- C<sub>7</sub>H<sub>7</sub>NO<sub>3</sub>S (P-1): HSE06+D3 cell parameter a 6.130 Å, cell parameter along the b axis 7.813 Å, lattice constant c 8.007 Å, density 1.610 g/cm^3, average distance from each atom to its closest neighbor 1.179 Å; vs expt.: a = 6.152, b = 7.855, c = 7.994 Å (single crystal, 120 K, single-crystal X-ray diffraction, on the paper's own axes)